Calculations on Mg4SnSiO8 (space group P3m1) (+2% axial strain in the [1-100] direction) with DFT (r2SCAN) yield a mean transverse strain of -0.628 %. Measurements on Ga2S3 (Cc) find a = 11.121, b = 6.409, c = 7.012 Å (powder, synchrotron X-ray diffraction, on the paper's own axes) and a density of 3.77 g/cm³ (monoclinic, wurtzite superstructure). With DFT (r2SCAN), we obtain for monoclinic gallium sesquisulfide a lattice constant a of 11.26 Å, a lattice constant b of 6.457 Å, a lattice constant c of 7.060 Å, a density of 3.561 g/cm³, a mean distance to the nearest neighbour of 2.247 Å and a β of the conventional cell of 121.1 °. Calculations on Ba2ZnUTe5 (space group Cmc2_1) with r2SCAN+rVV10 yield a band centre from the valence band top (filled shells, U 5f) of -0.85 eV, an electrons per atom (filled shells, Te 5s) of 1.8, a band centre from the valence band top (filled shells, Te 5s) of -10.57 eV, an electrons per atom (filled shells, Te 5p) of 4.9 and a band centre from the valence band top (filled shells, Te 5p) of -2.10 eV. With DFT (r2SCAN), we obtain for Mg6In12Sn (space group R-3m) a plasma frequency of 5.10 eV, a rms Fermi velocity of 7.62 ×10⁵ m/s, a resistivity times mean free path of 15.2 ×10⁻¹⁶ Ω m², a lowest plasma frequency of 4.90 eV, a highest plasma frequency of 5.20 eV and a resistivity times mean free path along best axis of 14.9 ×10⁻¹⁶ Ω m². With DFT (r2SCAN), we obtain for the (10-10) surface plane of Mn3Ru3ZnP4 (space group P-6m2) (outermost layer Mn, subsurface 2 P) a work function of 4.3 eV. With DFT (r2SCAN), we obtain for La2Ti2SiO9 (space group C2/m) a mean longitudinal polar phonon of 65 meV. With DFT (r2SCAN), we obtain for Ca2YCu9 (space group R-3m) an electrons per atom (filled shells, Y 4d) of 2.2, a band centre from the Fermi level (filled shells, Y 4d) of -2.72 eV, an electrons per atom (filled shells, Cu 3d) of 9.8 and a band centre from the Fermi level (filled shells, Cu 3d) of -3.22 eV. With hybrid DFT (HSE06), we obtain for Cs2FeCuH6 (space group P-3m1) a theoretical least direct gap of 2.60 eV. With r2SCAN with HSE06 band edges, we obtain for Cu_Sc in BaCuScS3 (space group Cmcm) (growth conditions giving the lowest defect formation energy) a formation energy with Fermi level at valence band top (charge -1) of 1.74 eV and a formation energy with Fermi level at valence band top (charge -2) of 2.50 eV. With PBE0, we obtain for the (V_Ge–V_O) defect complex in α-quartz germania (space group P3_121) (remark: the host may rearrange around v_Ge–v_O(-4); v_Ge–v_O(-4) may not be converged; v_Ge–v_O can rearrange into a lower defect) a transition level above valence band (-2/-4) of 5.81 eV. Calculations on Mg3Sc4Se8 (space group C2/m) with DFT (r2SCAN) yield a states at the Fermi level per eV per atom of its element (Sc 3d) of 0.85 and a states at the Fermi level per eV per atom of its element (Se 4p) of 0.032. With GW (G₀W₀@r2SCAN), we obtain for BiCdSe2I (space group C2/m) a theoretical band gap of 2.1 eV. With DFT (r2SCAN), we obtain for BaZnCr2O8 (space group R-3) (calculated at 600 K) a lattice thermal conductivity within one 100 nm grain (a) of 1.2 W/(m K), a lattice thermal conductivity within one 100 nm grain (b) of 1.2 W/(m K) and a lattice thermal conductivity within one 100 nm grain (c) of 0.86 W/(m K). With r2SCAN + spin-orbit coupling, we obtain for free carriers (electrons) in rhombohedral perovskite mercury titanate (space group R-3c) a highest power factor over relaxation time (300 K) of 5.9 ×10¹⁰ W/(m K² s), a highest power factor over relaxation time (600 K) of 22 ×10¹⁰ W/(m K² s) and a highest power factor over relaxation time (900 K) of 45 ×10¹⁰ W/(m K² s). With r2SCAN + spin-orbit coupling, we obtain for p-type conduction in Ba2S3 (space group I4_1md) a Seebeck coefficient at 600 K (doping 1e+18 per cm³) of 697 μV/K, a Seebeck coefficient at 600 K (doping 1e+19 per cm³) of 498 μV/K, a Seebeck coefficient at 600 K (doping 1e+20 per cm³) of 300 μV/K and a Seebeck coefficient at 600 K (doping 1e+21 per cm³) of 106 μV/K. Calculations on Fe2(OH)3Cl (space group P21/c) with r2SCAN+U yield a theoretical least direct gap of 2.83 eV. Calculations on BaAu2Ga (space group Pnma) with DFT (r2SCAN) yield an electrons per atom (filled shells, Ga 4p) of 2.7 and a band centre from the Fermi level (filled shells, Ga 4p) of -2.83 eV. Calculations on WCr2Ni9 (space group P4/mmm) with DFT (r2SCAN) yield a site moments (W) of 0.10 μB and a site moments (Cr) of 2.82 μB. With DFT-PBEsol, we obtain for the (010) surface plane of Sr2UCu2S5 (space group C2/m) (5.9 Å thin film) a surface energy of 0.9 J/m2. Calculations on holes in LuWO4Cl (space group P-1) with r2SCAN + spin-orbit coupling yield a Seebeck coefficient at 900 K (doping 1e+18 per cm³) of 772 μV/K, a Seebeck coefficient at 900 K (doping 1e+19 per cm³) of 573 μV/K, a Seebeck coefficient at 900 K (doping 1e+20 per cm³) of 375 μV/K and a Seebeck coefficient at 900 K (doping 1e+21 per cm³) of 172 μV/K. With hybrid DFT (HSE06), we obtain for BaPb5O6 (space group C2/m) a volume of 19 Å³/atom. With r2SCAN + spin-orbit coupling, we obtain for HgCd4Se5 (space group R3m) a r2SCAN gap with the coupling of 0.42 eV. Calculations on Tb4TeS3 (space group P6_3/mmc) with r2SCAN+rVV10, for the best-conducting or the mean polarisation (remark: above a zero of ε1 at 2.89 eV that is too damped to count) yield an energy of the lowest plasmon for the best-conducting or the mean polarisation of 17.89 eV. With hybrid DFT (HSE06), we obtain for Ni2Pd2Pt (space group Immm) a theoretical band gap of 0.0 eV. Calculations on Ba2SiN2 (space group Cmce) with DFT (r2SCAN) yield a sunlight absorbed by an opaque piece of 73 %, a daylight through a 10 nm film of 65 %, a width of hyperbolic range of 0.52 eV and a mean interband ε2 from 800 to 2500 nm of 4.8. Calculations on a small electron polaron in HgCdTe2 (space group P3m1) with r2SCAN+rVV10 (remark: no self-trapped carrier was found) yield a trapping energy of 0.00 eV. Calculations on PdGaRhO6 (space group P4_2nm) with hybrid DFT (HSE06) yield a theoretical band gap of 1.3 eV. With DFT-PBEsol, we obtain for CsInTe2 (space group I-4m2) an elastic constant C13 of 15.26 GPa, an elastic constant C33 of 31.74 GPa, an elastic constant C44 of 13.13 GPa, a Poisson's ratio (Hill average) of 0.270, a longitudinal speed of sound in a polycrystal of 2.700 km/s and a transverse speed of sound in a polycrystal of 1.515 km/s. As measured, WGe2 (MoSi2 type, I4/mmm) has a density of 12.1 g/cm³ (X-ray density, Ge-rich limit of homogeneity range, X-ray powder diffraction). Calculations on WGe2 (tungsten digermanide) (space group Pnma) with DFT (r2SCAN) yield a shear modulus of 130 GPa, a Young's modulus of 316 GPa, a Poisson ratio of 0.22, a density of 11.6 g/cm³, a hydrostatic bulk modulus of 184 GPa and a universal anisotropy index of 0.07. Calculations on Ti3Co2Cu (space group P4/mmm) with PBEsol+DMFT yield a largest lasting moment of a d shell in the paramagnet of 0.420 μB, a largest instantaneous moment of a d shell of 1.654 μB and a mass enhancement of the quasiparticles of 1.476. With AM05, we obtain for Ta2AuNiCu2In2 (space group P-4m2) (remark: doubtful: it includes the strain energy of another functional's geometry) an energy of formation of 0.1 eV/atom. Calculations on Ti2VCoZnSi (space group P-4m2) with DFT (r2SCAN) (remark: the magnetic order is undecided) yield a largest atomic moment of 1.58 μB, a magnetisation of 0.12 T and a size of the spin polarisation at Fermi level of 49 %.